Simulation summary

trigonal AgAlCu (P3m1) | PET-OMat-S (machine-learned potential) | lowest optical phonon at the zone centre (negative if imaginary) 87.90 cm⁻¹
tetragonal H₇Mg₂Mn (P4̄2m) | hybrid DFT (HSE06) | calculated band gap 2.90 eV
trigonal MoSe₂Te₂W (P3m1) | PBE+D3(BJ) | density 8.771 g/cm³ | mean distance to the nearest neighbour 2.599 Å | lattice constant a 3.387 Å | lattice constant c 13.21 Å | mean distance from Se to its 3 nearest neighbours 2.541 Å
Zr2Ni (I4/mcm), at 3 GPa | PET-OMAD-S (machine-learned potential) | volume 17.2 Å³/atom; vs experimental value: Zr2Ni (I4/mcm) at ambient pressure: volume = 18.47 Å³/atom (diffraction)
monoclinic GaLa₂MnO₆ (P2₁/c) | r2SCAN+rVV10 | density 6.94 g/cm³ | energy above competing phases 23 meV/atom | cohesive energy 6.24 eV/atom
KNa2B3O6 (Cc) | DFT (r2SCAN) | static dielectric constant 7.2
orthorhombic As₂Ca₂Cd (Cmc2₁) | a calculation of effective masses (r2SCAN on HSE06's structure, without spin-orbit coupling) | hole mass in the lightest direction 0.24 mₑ | hole mass in the heaviest direction 1.32 mₑ | holes' distance to the next band at their edge 0.10 eV | electrons' least distance to the next band, among the states near their edge 0.35 eV | holes' least distance to the next band, among the states near their edge 0.04 eV | mean mass of the heavier carrier in r2SCAN 0.49 mₑ
monoclinic HfI₄Li₄Te₂ (P2/m) | DFT (r2SCAN) | net magnetic moment 0.00 μB/atom
Na2MnSbCl (P4/nmm) | r2SCAN+rVV10 | formation energy -1.12 eV/atom
Tl2PbHgSe4 (I222) | r2SCAN+rVV10 | volume 26.4 Å³/atom
D022 Al₃Hf | DFT (PBEsol) (remark: doubtful) | resistivity from phonons at 300 K (along c) 10.33 μΩ cm
SrTa2O6 (C2/m) | DFT (PBE) | density 6.66 g/cm³ | energy above competing phases 30 meV/atom | cohesive energy 7.06 eV/atom
RbKPdTe2 (Cmc21) | DFT (PBE) | density 4.32 g/cm³ | energy above competing phases 31 meV/atom | cohesive energy 2.82 eV/atom
orthorhombic NbPRh (Pnma) | DFT (r2SCAN) | highest vibration at Γ, without the longitudinal shift 394 cm⁻¹ | lowest optical vibration 77 cm⁻¹ | root-mean-square frequency of the vibrations 233 cm⁻¹
orthorhombic AsCl₃ (P2₁2₁2₁) | r2SCAN+rVV10 | formation energy -0.91 eV/atom
orthorhombic O₆Pb₂TiZr (Pmm2) | DFT (r2SCAN) (remark: doubtful) | hole mass (harmonic mean over directions) 0.581 m_e
MgSnO2 (P-4m2) | DFT (PBE) | calculated band gap 0.00 eV
Li4ZnN2 (R-3m) | AMSET (r2SCAN's bands fitted to HSE06's, with spin-orbit coupling) | mobility of holes at 300 K by AMSET 38 cm²/(V s) | Seebeck coefficient with 10¹⁹ holes per cm³ at 300 K by AMSET 391 μV/K | conductivity with 10¹⁹ holes per cm³ at 300 K by AMSET 30 S/cm | mobility of holes at 300 K by AMSET along the second-best axis 41 cm²/(V s) | mobility with 10¹⁹ holes per cm³ at 300 K by AMSET 19 cm²/(V s) | rate at which polar phonons scatter holes in the pure crystal at 300 K 27.5 per ps
orthorhombic K₅NaP₂ (Pmmn) | hybrid DFT (HSE06) | calculated band gap 0.85 eV
UNi3B2 (P6/mmm) | DFT (r2SCAN) | density 10.88 g/cm³ | cohesive energy 5.60 eV/atom | states at Fermi level 0.98 per eV per atom
alpha-Ta, under biaxial strain of +1% in the (001) plane, other dimensions fixed | DFT (PBEsol) | resistivity times mean free path, ρλ (in the basal plane) 4.256 10⁻¹⁶ Ω m² | resistivity times mean free path, ρλ (along c) 4.162 10⁻¹⁶ Ω m² | energy relative to the unstrained cell 5.142 meV/atom | mean in-plane stress, positive in tension 4.330 GPa
tetragonal F₅PbTl₃Xe (P4/nmm) | r2SCAN+rVV10 | bulk modulus 16 GPa
TbAsO4 (I41/a) | DFT (PBE) | density 6.80 g/cm³ | energy above competing phases 26 meV/atom
tetragonal CuHLiPd₂ (P4/mmm) | DFT (r2SCAN) | resistivity at 300 K of a square wire 8 nm wide in r2SCAN 21.9 μΩ cm
tetragonal Cd₃LiPd₄ (P4/mmm), without spin polarization | DFT (r2SCAN) | volume 16.0 Å³/atom
tetragonal Hg₂Se₃Zn (I4̄m2) | PET-OMat-S+D3(BJ) (machine-learned potential) | lowest optical phonon at the zone centre (negative if imaginary) 19.01 cm⁻¹
Fe2CoRh (Fm-3m), double counting: fixed, kelvin: 600 | PBEsol+DMFT at 600 K with a fixed double counting | magnetic ions' share of the states at the poorer edge of the gap by DMFT, taken as 0 if there is no gap or a wide band sets it 0.0 %
rhombohedral AsBi (R3m) | vdW-DF3-opt2 | density 8.39 g/cm³ | energy above competing phases -34 meV/atom | states at Fermi level 0.03 per eV per atom
tetragonal Cu₂NiZn (P4/mmm) | DFT (PBEsol) | density of states within about 0.2 eV of the Fermi level 0.276 states/eV per atom | mean Fermi velocity 6.653 10⁵ m/s | shear modulus (Hill average) 72.61 GPa | Young's modulus (Hill average) 190.5 GPa | elastic constant C11 221.1 GPa | elastic constant C12 145.8 GPa
Na2LiBN2 (P42/mnm) | DFT (r2SCAN) | volume 12.7 Å³/atom
tetragonal Au₂NaRb (I4/mcm) | hybrid DFT (HSE06) | calculated least direct gap 1.04 eV
tetragonal GaN₂Sc (P4̄m2) | DFT (PBEsol) | density 4.634 g/cm³ | mean distance to the nearest neighbour 2.005 Å | lattice constant a 3.309 Å | lattice constant c 4.671 Å | mean distance from the Ga site to its 4 nearest neighbours 1.984 Å